Simulation summary

## tetragonal Mn₄Ce₄Si₃Ge in I4mm
DFT-PBEsol results
volume per atom: 18 Å³/atom

## Cs2KCuCl6 in Fm-3m
r2SCAN+rVV10 results
volume per atom: 29 Å³/atom

## La5SbTe5 in C2/m
r2SCAN+rVV10 results
volume per atom: 37 Å³/atom

## monoclinic TaLuLiN₃ in C2
DFT-HSE06 results
volume per atom: 12 Å³/atom

## trigonal CoSb₂Te₅ in P3̄m1
r2SCAN+rVV10 results
volume per atom: 28 Å³/atom

## hexagonal LaC₆ in P6/mmm
DFT-r2SCAN results
volume per atom: 11 Å³/atom

## WZ InP
MACE-MPA-0+D3(BJ) (machine-learned potential) results
volume per atom: 26 Å³/atom
measured: InP (F-43m): volume 25.41 Å³/atom (diffraction)

## rhombohedral AlTi₂C in R3̄m
AM05 results
volume per atom: 14 Å³/atom

## monoclinic Cd₆SSe₂Te₃ in Pm
Stillinger-Weber (force field) results
volume per atom: 30 Å³/atom

## cubic BiTcPaLi in F4̄3m
DFT-HSE06 results
volume per atom: 19 Å³/atom

## cubic MnVSb in F4̄3m
DFT-r2SCAN results
volume per atom: 19 Å³/atom

## cubic CaLi₂ in Fd3̄m
DFT-r2SCAN results
volume per atom: 28 Å³/atom
measured: volume 28.94 Å³/atom (diffraction)

## tetragonal WVO₄ in I4₁md
r2SCAN+U results
volume per atom: 11 Å³/atom

## hexagonal AlCo₂La in P6₃/mmc
DFT-r2SCAN results
volume per atom: 20 Å³/atom

## rhombohedral Bi₆RuO₁₂ in R3̄
DFT-r2SCAN results
volume per atom: 15 Å³/atom

## orthorhombic AgHfSc in Pnma
DFT-r2SCAN results
volume per atom: 21 Å³/atom

## tetragonal Al₄ZnPd₅ in P4/mmm
DFT-r2SCAN results
volume per atom: 14 Å³/atom

## monoclinic CuBiCsCl₅ in C2/c
r2SCAN+rVV10 results
volume per atom: 31 Å³/atom

## orthorhombic Mg₂C₃ in Pnnm
DFT-r2SCAN results
volume per atom: 12 Å³/atom

## tetragonal LaCaSi₄ in I4̄m2
DFT-r2SCAN results
volume per atom: 21 Å³/atom

## trigonal SnY₃Mg₂ in P3̄m1
mBEEF results
volume per atom: 27 Å³/atom

## orthorhombic Ni₂LaPN in Cmcm
SOGGA11 results
volume per atom: 14 Å³/atom

## orthorhombic Bi₂RhBa₅ in Pbam
r2SCAN+rVV10 results
volume per atom: 40 Å³/atom

## C10H12N2OS2 in P-1
r2SCAN+rVV10 results
volume per atom: 10 Å³/atom

## CaLa4Y3Se8 in R-3m
r2SCAN+rVV10 results
volume per atom: 26 Å³/atom

## trigonal Mg₂SrRb₃Cl₉ in P3̄m1
r2SCAN+rVV10 results
volume per atom: 28 Å³/atom

## wurtzite MgTe in P6₃mc, (0001) biaxial strain, ε = +3%
PET-MAD-S 1.6 (machine-learned potential) results
volume per atom: 35 Å³/atom
measured: unstrained MgTe (P63mc): volume 32.42 Å³/atom (diffraction)

## LaScPd2Ga2 in P-3m1
PET-OMAD-S (machine-learned potential) results
volume per atom: 20 Å³/atom

## Bi2Ge2Se7 in C2/m
WC results
volume per atom: 29 Å³/atom

## tetragonal Ba₂OTe in P4/nmm
MACE-MPA-0 (machine-learned potential) results
volume per atom: 33 Å³/atom
measured: volume 31.49 Å³/atom (200 K, diffraction)

## rhombohedral PmPr₄Ce₃N₈ in R3̄m
DFT-r2SCAN results
volume per atom: 17 Å³/atom

## L1₁-ordered CuPt
DFT-r2SCAN results
volume per atom: 14 Å³/atom